{"formula": "VPt4", "sg": "I4/m", "xc": "DFT (r2SCAN)", "atomic volume [A^3/atom]": 14.8}
{"formula": "Sc3Ni8In", "sg": "R3m", "xc": "DFT (r2SCAN)", "spectral width of the hyperbolic regime [eV]": 0.00, "mean interband ε″ (800–2500 nm)": 48}
{"formula": "mercury chromium selenide", "sg": "Fd-3m", "xc": "PBE+U", "site-resolved spin magnetic moment of Cr [μB]": 3.17, "experiment": "ordered moment = 3 μB (for Cr, 2 K, saturation magnetization per Cr ion)"}
{"formula": "SnSi2O6", "sg": "C2/c", "xc": "DFT (r2SCAN)", "B_0 [GPa]": 109}
{"formula": "manganese disulphide", "sg": "P21/c", "xc": "DFT (r2SCAN)", "minimum manganese–sulfur bond distance d_min [Å]": 2.18}
{"formula": "P-4m2 Ga2AsP(100) [zincblende (110)] on Fddd SrN6(001)", "xc": "r2SCAN+rVV10", "ideal work of separation (W_sep) [J m-2]": 0.601, "shortest film–substrate distance [Å]": 2.06, "interface dipole potential [eV]": 0.358}
{"formula": "TlCu2NbS4", "sg": "Ama2", "xc": "r2SCAN shifted to the HSE06 gap", "calculated absorption onset energy minus bandgap [eV]": 0.18, "energy at which direct absorption first reaches 10 per micrometre [eV]": 3.08, "absorption coefficient at 589 nm from direct transitions [per μm]": 0.00, "photovoltaic efficiency limit of a 0.5 μm film from direct optical transitions [%]": 8.9}
{"formula": "FeCo3Si4", "sg": "R3", "xc": "DFT (r2SCAN)", "average Bader volume of Fe [Å³]": 10.8, "average Bader volume of Co [Å³]": 10.9, "average Bader volume of Si [Å³]": 10.5}
{"formula": "B2PAs", "sg": "R3m", "case": "+2.4% biaxial strain parallel to (10-10), zero out-of-plane strain", "xc": "WC", "hole eff. mass (directional harmonic avg.) [mₑ]": 0.260}
{"formula": "Eu6ReO12", "sg": "R-3", "xc": "DFT (r2SCAN)", "N_5d(E_F) of Eu in states/(eV·Eu atom)": 0.038, "N_4f(E_F) of Eu in states/(eV·Eu atom)": 1.78, "N_5d(E_F) of Re in states/(eV·Re atom)": 0.061, "N_2p(E_F) of O in states/(eV·O atom)": 0.066}
{"formula": "BaSn2", "sg": "I41/amd", "xc": "DFT (r2SCAN)", "E_form [eV atom⁻¹]": -0.63}
{"formula": "BiVO3F", "sg": "P21/c", "xc": "r2SCAN+U shifted to the HSE06 gap", "refractive index in the long-wavelength limit": 2.07, "optical dielectric constant": 4.28, "n at 589 nm": 2.13, "birefringence in the long-wavelength limit": 0.160, "birefringence (λ = 589 nm)": 0.174, "Abbe value": 25}
{"formula": "amorphous Ta51Si49 oxide", "xc": "r2SCAN+rVV10", "remark": "a learned potential made the glass", "mass density (ρ) [g/cm^3]": 4.941, "Young's modulus [GPa]": 72.484, "cation coordination number (mean)": 4.665, "average nearest-neighbor bond length [Å]": 1.801, "per-atom formation energy [eV atom⁻¹]": -2.985}
{"formula": "Rb2NiBr6", "sg": "Fm-3m", "xc": "r2SCAN+U+rVV10", "N_3d(E_F) of Ni in states/(eV·Ni atom)": 0.18, "N_4p(E_F) of Br in states/(eV·Br atom)": 0.73}
{"formula": "KMgIrCl6", "sg": "P-31c", "xc": "r2SCAN+rVV10", "3p-projected electron count per K site in the occupied bands": 6.0, "mean energy of the filled potassium 3p states measured from the valence band edge [eV]": -12.61, "5d-projected electron count per Ir site in the occupied bands": 7.4, "mean energy of the filled iridium 5d states measured from the valence band edge [eV]": -2.08, "3p-projected electron count per Cl site in the occupied bands": 5.5, "mean energy of the filled chlorine 3p states measured from the valence band edge [eV]": -3.10}
{"formula": "iridium diphosphide", "sg": "P21/c", "xc": "hybrid DFT (HSE06)", "calculated VBM–CBM gap [eV]": 1.17, "experiment": "optical gap = 1.1 eV (arsenopyrite, single crystal, 295 K, contains 0.24 wt% Sn and 0.006 wt% Cu, optical absorption)"}
{"formula": "TlSbO3", "sg": "P6322", "xc": "r2SCAN+rVV10", "exfoliation energy per unit area [meV/Å^2]": 17.2, "exfoliation energy E_exf [meV atom⁻¹]": 42, "IE (monolayer) [eV]": 5.97}
{"formula": "Au3Sb", "sg": "Pmmn", "xc": "DFT (r2SCAN)", "interband imaginary permittivity ε″ at 0.5 eV": 115, "interband imaginary permittivity ε″ at 0.75 eV": 80, "interband imaginary permittivity ε″ at 1 eV": 58, "interband imaginary permittivity ε″ at 1.25 eV": 42, "interband imaginary permittivity ε″ at 1.5 eV": 32, "interband imaginary permittivity ε″ at 2 eV": 19}
{"formula": "ZrBi", "sg": "P213", "xc": "r2SCAN+rVV10+SOC", "electronic density of states near the Fermi level (within about 0.4 eV) [states/eV per atom]": 0.470}
{"formula": "cinnabar-type mercury(II) selenide", "case": "strained +2.4% in shear between [11-20] and [1-100]", "xc": "GW (G0W0@HSE06)", "threshold energy for strong absorption (10 per micrometer) [eV]": 2.905, "optical reflectivity at a wavelength of 589 nm [%]": 29.98, "n at 589 nm": 3.414, "extinction coefficient κ (λ = 589 nm)": 0.139, "n at 193 nm": 1.471, "extinction coefficient κ (λ = 193 nm)": 2.135, "experiment": "unstrained HgSe (F-43m): refractive index = 3.46 (at 589 nm)"}
{"formula": "magnesium indium selenide", "sg": "I-42m", "xc": "GAM", "lowest ω_opt(Γ) (< 0 if imaginary) [cm-1]": 64.32}
{"formula": "Sr2AgCl6", "sg": "P21/c", "xc": "r2SCAN+rVV10", "4d-projected electron count per Ag site in the occupied bands": 9.5, "mean energy of the filled silver 4d states measured from the valence band edge [eV]": -3.31, "3p-projected electron count per Cl site in the occupied bands": 5.7, "mean energy of the filled chlorine 3p states measured from the valence band edge [eV]": -2.13}
{"formula": "fluorite-type scandium(II) hydride", "sg": "Fm-3m", "xc": "DFT (r2SCAN)", "B_0 [GPa]": 101, "experiment": "bulk modulus = 114 GPa"}
{"formula": "CsCuO2", "sg": "Cmcm", "case": "temperature: 300, mass of: Cs, mass: 23.0", "xc": "Boltzmann equation in r2SCAN+U, with Cs's mass set to 23", "fraction of κ_L due to wave-like tunneling at 300 K from the r2SCAN+U Boltzmann transport equation with one element's atomic mass altered [%]": 6.29, "τ_4ph⁻¹/τ_tot⁻¹ of heat-carrying modes (300 K, BTE, r²SCAN+U, modified mass for one element) [%]": 18.0, "κ-weighted median phonon MFP at 300 K with mass substitution on one element (Boltzmann transport, r2SCAN with Hubbard U) [nm]": 8.2, "κ_lat(300 K) along the a axis from the BTE with r2SCAN+U force constants and mass substitution on one element [W/m·K]": 1.41, "κ_lat,b(300 K) from r²SCAN+U BTE calculations with the mass of one atomic species changed [W/m·K]": 1.55, "c-axis lattice thermal conductivity at 300 K from the Boltzmann transport equation in r2SCAN+U with the atomic mass of one element modified [W/m·K]": 10.47}